{"formula": "Zn₆Au₅Sc", "sg": "Immm", "xc": "r2SCAN meta-GGA", "EFG Vzz (Sc) [×10²¹ V/m²]": -3.37, "ηQ(Sc)": 0.60, "absolute value of the nuclear quadrupole coupling constant of scandium [MHz]": 17.9, "highest Sc NQR frequency [MHz]": 3.69}
{"formula": "LaBi3Te6", "sg": "P21/m", "xc": "r2SCAN+rVV10 shifted to the HSE06 gap", "calculated absorption onset relative to the band gap [eV]": 0.19, "absorption threshold for vertical transitions at α = 10 μm⁻¹ [eV]": 1.80, "optical absorption coefficient for vertical transitions at a wavelength of 589 nm [per μm]": 38, "theoretical maximum power conversion efficiency of a 0.5 μm thick solar cell from direct absorption [%]": 27.2}
{"formula": "PtScSi₂", "sg": "Pnma", "xc": "r2SCAN meta-GGA", "ρ(300 K) [uOhm cm]": 45.5}
{"formula": "Ga₂SrO₄", "sg": "P2₁/c", "xc": "PBEsol ΔSCF, scaled to measurement", "estimated energy of the first Ce³⁺ 4f–5d absorption band [eV]": 3.57}
{"formula": "GaScO₃", "sg": "P6₃cm", "xc": "r2SCAN meta-GGA", "total magnetic moment per atom [Bohr magnetons per atom]": 0.00}
{"formula": "Li₂SiTeO₆", "sg": "R3", "case": "(0001) facet", "xc": "r2SCAN+rVV10", "surface formation energy [J/m²]": 0.44}
{"formula": "Na5NpO6", "sg": "C2/m", "xc": "r2SCAN meta-GGA", "one-dimensional rms displacement of Na atoms at 298 K [Å]": 0.123, "one-dimensional rms displacement of Np atoms at 298 K [Å]": 0.068, "one-dimensional rms displacement of O atoms at 298 K [Å]": 0.092}
{"formula": "HfAg₂Ba₂Se₅", "sg": "C2/m", "xc": "r2SCAN+rVV10 shifted to the HSE06 gap", "refractive index in the long-wavelength limit": 2.79, "electronic dielectric constant": 7.78, "RI at 589 nm": 3.21, "long-wavelength Δn": 0.290, "refractive-index anisotropy at 589 nm": 0.648, "absorption threshold for vertical transitions at α = 1 μm⁻¹ [eV]": 1.30}
{"formula": "Ta6CN2", "sg": "P312", "xc": "rev-vdW-DF2", "formation energy from the elements [eV/atom]": -0.91}
{"formula": "D019 Ir₃Mo", "case": "Ir 4f, reference: iridium, in space group 225", "xc": "r2SCAN meta-GGA", "BE relative to EF [eV]": 60.84, "core-level binding energy shift [eV]": 0.04, "initial-state contribution to the core-level shift [eV]": 0.02, "relaxation contribution to the binding energy shift [eV]": 0.01}
{"formula": "Mg4Rh3Ag", "sg": "I4/mmm", "xc": "r2SCAN meta-GGA", "real relative permittivity (n² − k²) at 633 nm": -8.8, "ε2 at 633 nm": 16}
{"formula": "KGaBr6", "sg": "P1", "xc": "r2SCAN+rVV10", "calculated minimum vertical gap between the valence and conduction bands [eV]": 2.51}